First-principles data

1. amorphous Sb17Se73S10: r2SCAN+rVV10 (remark: a learned potential made the glass) harmonic specific heat at 500 K 0.300 kJ/(kg K), harmonic specific heat at 600 K 0.302 kJ/(kg K)
2. Fr2Cu2TiTe4 (C222, orthorhombic): r2SCAN+rVV10 a-axis electron effective mass 0.57 m₀, c-axis electron effective mass 0.84 m₀, electron effective mass along b 1.6 m₀
3. Al2O3 with a largely disordered PtTl overlayer, with 2 interfacial O atoms per nm²: r2SCAN with HSE06 band edges (remark: a learned potential made the glass; doubtful) p-type Schottky barrier height 3.285 eV
4. NiOBr (Pmmn, orthorhombic): r2SCAN+rVV10 mass density 5.353 g/cm^3, mean nearest-neighbour (NN) spacing 2.072 Å, lattice parameter along the a axis 3.184 Å, length of lattice vector b 3.733 Å, lattice constant c 8.069 Å, average nearest-neighbor distance at the 4-coordinate Ni site 1.959 Å
5. CdSiSb2 (I-42d, tetragonal), vanadium substituting for silicon, 1 of 8 replaced: DFT-LDA (remark: doubtful: the moment doesn't fit the electron count, so bands are partly filled on this k-mesh) net spin magnetic moment per cell 1.248 μ_B, highest spin moment of any atom 1.928 μ_B
6. C8H8EuNO9 (P-1, triclinic): r2SCAN+rVV10 magnetic polarization J 0.27 T
7. Cu11V6O26 (P-1): r²SCAN specific heat cv at 298 K 0.570 kJ/(kg K)
8. alpha-titanium: vdW-DF2 lattice parameter along the a axis 2.970 Å, lattice constant c 4.704 Å; vs experiment: a = 2.952, c = 4.685 Å (polycrystal, 300 K, X-ray diffraction)
9. Ti3CrC2As2 (P3m1, trigonal): r²SCAN chromium electric field gradient (Vzz) 1.06 ×10²¹ V/m², EFG asymmetry parameter η at the Cr site 0.93, magnitude of the Cr quadrupole coupling constant 3.86 MHz, highest ν_NQR(Cr) 2.19 MHz
10. Rb2KUF6 (P2_1/c, monoclinic): r2SCAN+U total magnetic moment per atom 0.30 μB/atom
11. BaCaPb (Pnma): M08-HX theoretical band gap Eg 2.54 eV
12. NbCoGa2 (P4/mmm), on the lattice of VCoGa2: PET-OMat-S (machine-learned potential) (remark: without LO-TO splitting) highest Γ-point phonon frequency 285 cm^-1
13. CsPuAu2Sb2 (P-3m1, trigonal): r2SCAN+rVV10 cesium electric field gradient (Vzz) -7.01 ×10²¹ V/m², magnitude of the Cs quadrupole coupling constant 0.581 MHz, highest ν_NQR(Cs) 0.125 MHz, antimony electric field gradient (Vzz) -25.7 ×10²¹ V/m²
14. antiperovskite Sr3PbO (Pm-3m, cubic), under biaxial strain of -2% in the (110) plane: r2SCAN+rVV10 average volume per atom 26.3 Å³/atom; vs experiment: unstrained Sr3PbO (Pm-3m): volume 27.32 Å³/atom (diffraction)
15. LaScAl4 (R-3m, rhombohedral): r²SCAN bare Drude plasma energy 2.95 eV, lowest plasmon frequency 13.86 eV, Q_LSP (−ε′/ε″) at 633 nm 0.10, solar-weighted absorptance of an optically thick sample 38 %, visible transmittance T_vis at a film thickness of 10 nm 18 %, spectral width of the indefinite-permittivity range 0.00 eV
16. Ga2AlP3 (Cm, monoclinic), Cm chemical order, 50% hetero-pairs: GFN1-xTB (tight binding) total energy minus that of the Cm configuration in which 44% of pairs are unlike -1.802 meV atom⁻¹
17. Tb3GaO6 (Cmc21), at 300 K: r²SCAN median free path of the heat carriers 72 nm, median vg (heat carriers) 2.7 km s⁻¹, median heat-carrier lifetime 20 ps
18. YSc2AuN (P4/mmm, tetragonal): r²SCAN absorptive part ε2 of the interband dielectric function averaged from 800 to 2500 nm 18
19. Ti3IrGa2 (C2/c, monoclinic): r²SCAN occupation n_3d per Ti atom 2.9, centroid of the occupied Ti 3d PDOS (EF = 0) -1.99 eV, occupation n_5d per Ir atom 7.9, centroid of the occupied Ir 5d PDOS (EF = 0) -3.59 eV, occupation n_4s per Ga atom 1.2, centroid of the occupied Ga 4s PDOS (EF = 0) -7.12 eV
20. AgGaSeTe (Cc, monoclinic), P = 1.5 GPa: r²SCAN wavenumber of the lowest-lying optical phonon at the Brillouin zone centre (negative if imaginary) 24.40 cm^-1
21. Ag3InHfTe4 (P-43m, cubic): r2SCAN+rVV10 E_hull 187 meV atom⁻¹, energy of cohesion 3.49 eV per atom, mass density 6.13 g/cm^3, formation energy with SOC -0.277 eV per atom
22. Y2Ru (I4/mcm, tetragonal): r²SCAN shear modulus μ 23.7 GPa, Young's modulus of elasticity 64.5 GPa, ν 0.36, mass density 6.32 g/cm^3, bulk modulus (K) 78.0 GPa, AU 3.6
23. KCuZrS3 (Cmcm, orthorhombic): HSE06 with spin–orbit coupling ratio of a-axis electrical conductivity to relaxation time at 900 K without doping 0.0033 ×10¹⁸ per Ω m s, undoped electrical conductivity over relaxation time along the c axis at 900 K 0.00071 ×10¹⁸ per Ω m s
24. Ag2CdSiTe4 (I-42m), (001) surface: r²SCAN (remark: may be polar) specific surface energy 0.72 J m-2